First-principles data

* perovskite CaSnO3, Sn vacancy (V_Sn), under the most favorable growth conditions for the defect: r2SCAN with HSE06 band edges formation energy with Fermi level in mid gap 7.02 eV
* MnFe (Pmma): r2SCAN plasma frequency 2.17 eV, rms Fermi velocity 2.10 ×10⁵ m/s, resistivity times mean free path 25.7 ×10⁻¹⁶ Ω m², lowest plasma frequency 1.76 eV, highest plasma frequency 2.41 eV, resistivity times mean free path along best axis 21.5 ×10⁻¹⁶ Ω m²
* ZnNi3O4 (Pm-3n): OFR2 volume 9.2 Å³/atom
* Ni2CuIn4 (I4/mmm): HSE06 bulk modulus 100 GPa
* YbMg2 (P6_3/mmc): r2SCAN permittivity at 633 nm (ε1) -15, permittivity at 633 nm (ε2) 6.2
* Mg2SiTe4 (I-42m), As-for-Te substitution (As_Te), 1-in-20 replacement: AM05 (remark: doubtful: it includes the strain energy of another functional's geometry) substitution energy 1.30 eV
* K4GaBr5 (I4), +3% biaxial strain in the (001) plane: r2SCAN lowest optical phonon at the zone centre (negative if imaginary) 22.02 cm⁻¹, mean electronic relative permittivity 2.772, long-wavelength refractive index (mean over directions) 1.665, birefringence (extraordinary less ordinary index) 0.023
* BaYSi4N7 (P6_3mc): HSE06 electronic permittivity 4.71, refractive index 2.17, birefringence 0.001, reflectance below the gap 0.136, electronic polarisability 20.7 Å³ per formula unit
* Nb3WCN2 (Imm2): r2SCAN electron-phonon coupling constant λ 0.866, electrons' mean free path at 300 K 3.120 nm
* NaAgGa6 (P4/mmm), (100) surface: r2SCAN surface energy 0.69 J/m2
* K3La(AsO4)2 (P21), (001) surface, ending in O (out of KAsO) over KAs (out of KAsO) and O, from the bulk band edges: r2SCAN surface ionization energy 7.29 eV
* K3TlCr2O8 (P-3m1): HSE06 calculated band gap 3.49 eV
* La2Cu4ZnSn (P-3m1): r2SCAN field gradient Vzz (La) -1.14 ×10²¹ V/m², field gradient's asymmetry (La) 0.00, quadrupole coupling size (La) 5.68 MHz, highest NQR line (La) 1.22 MHz, field gradient Vzz (Zn) 10.6 ×10²¹ V/m², field gradient's asymmetry (Zn) 0.00
* defect chalcopyrite ZnIn2Se4(100) on a PbFCl-type LaSF(001) substrate: r2SCAN+rVV10 work of separation 0.31 J/m², shortest distance across 3.19 Å, interface dipole -0.33 eV
* Sc2RuPdC (P4/mmm): r2SCAN unscreened plasma energy of free electrons 5.40 eV, least unscreened plasma energy over polarisations 4.44 eV, lowest plasmon 9.42 eV, plasmonic quality −ε1/ε2 at 633 nm 0.29, sunlight absorbed by an opaque piece 42 %, daylight through a 10 nm film 41 %
* Mn6Bi2P (P-62m), ferromagnetic (0001) sheets with alternating magnetization: PBEsol lattice constant a 6.545 Å, lattice constant c 3.781 Å, density 9.218 g/cm³, mean distance to the nearest neighbour 2.417 Å
* Hf3ZrS7Se (P3m1), neutral S vacancy (V_S) (site 4 of 7), 36 atoms per supercell, pure elements as reference: LDA (remark: doubtful: it includes the strain energy of another functional's geometry) defect formation energy 4.00 eV
* CsTaO3 (Pbcm): r2SCAN volume 20.9 Å³/atom
* CaSeO3 (P2_1/c): r2SCAN shear modulus 36 GPa, Young's modulus 91 GPa
* L12 Ni3Cu: r2SCAN net moment 0.43 μB/atom
* NiMn2O8 (P-3): r2SCAN+U+rVV10 (remark: without LO-TO splitting) top optical phonon 1049 cm-1
* BaAu2Te2 (Pnma): r2SCAN+rVV10 electron mass (along c) 0.12 m_e, electron mass (along b) 0.14 m_e, electron mass (along a) 0.42 m_e
* In2TeSe (P6_3mc): rev-vdW-DF2 (remark: without LO-TO splitting) top optical phonon 204 cm-1
* InGeO3 (P-31m), F on O's site: r2SCAN with HSE06 band edges (remark: further charges may be stable) unpaired electrons (charge +1) 0.00, unpaired electrons (charge 0) 1
* Cs2Mo15S19 (R-3c): r2SCAN mean Bader basin volume (Cs) 34.6 Å³, mean Bader basin volume (Mo) 13.5 Å³, mean Bader basin volume (S) 25.2 Å³
* YSc2HfS6 (R3): r2SCAN resistivity times mean free path along worst axis 68.8 ×10⁻¹⁶ Ω m², spin polarisation of current 75 %
* orthorhombic CaCl2 (Pnnm), holes: r2SCAN + SOC Seebeck coefficient at 300 K (doping 1e+18 per cm³) 731 μV/K, Seebeck coefficient at 300 K (doping 1e+19 per cm³) 533 μV/K, Seebeck coefficient at 300 K (doping 1e+20 per cm³) 341 μV/K, Seebeck coefficient at 300 K (doping 1e+21 per cm³) 174 μV/K
* Ta2NbRuPt2 (Pmma), 99Ru Mössbauer spectroscopy: r2SCAN isomer shift against Ru metal (Ru) 0.08 mm/s, quadrupole coupling (Ru) -0.45 mm/s, field gradient Vzz (Ru) -5.80 ×10²¹ V/m², field gradient's asymmetry (Ru) 0.14
* Sr2MgIr3Ga4 (P-4m2): r2SCAN (remark: metallic, and in good metals electrons carry most of the heat) bulk over shear modulus 3.49, longitudinal sound speed 3.95 km/s, transverse sound speed 1.80 km/s, mean sound speed 2.03 km/s, Debye temperature 223 K, minimum lattice thermal conductivity 0.57 W/(m K)
* α-AlF3 (R-3c): r2SCAN shear modulus 69.6 GPa, Young's modulus 140 GPa, Poisson ratio 0.00, density 3.25 g/cm³, hydrostatic bulk modulus 39.6 GPa, universal anisotropy index 1.7; vs experimental value: density 3.197 g/cm³ (293 K), bulk modulus 53.06 GPa (powder, 295 K, diamond-anvil X-ray diffraction)
* LiSbO3 (Pnna), electron transport: HSE06 + SOC Seebeck coefficient at 900 K (doping 1e+18 per cm³) -530 μV/K, Seebeck coefficient at 900 K (doping 1e+19 per cm³) -333 μV/K, Seebeck coefficient at 900 K (doping 1e+20 per cm³) -153 μV/K
* Hf2NbRu3 (P4/mmm): r2SCAN plasma frequency 3.74 eV, rms Fermi velocity 3.86 ×10⁵ m/s, resistivity times mean free path 15.8 ×10⁻¹⁶ Ω m², lowest plasma frequency 2.63 eV, highest plasma frequency 4.19 eV, resistivity times mean free path along best axis 12.9 ×10⁻¹⁶ Ω m²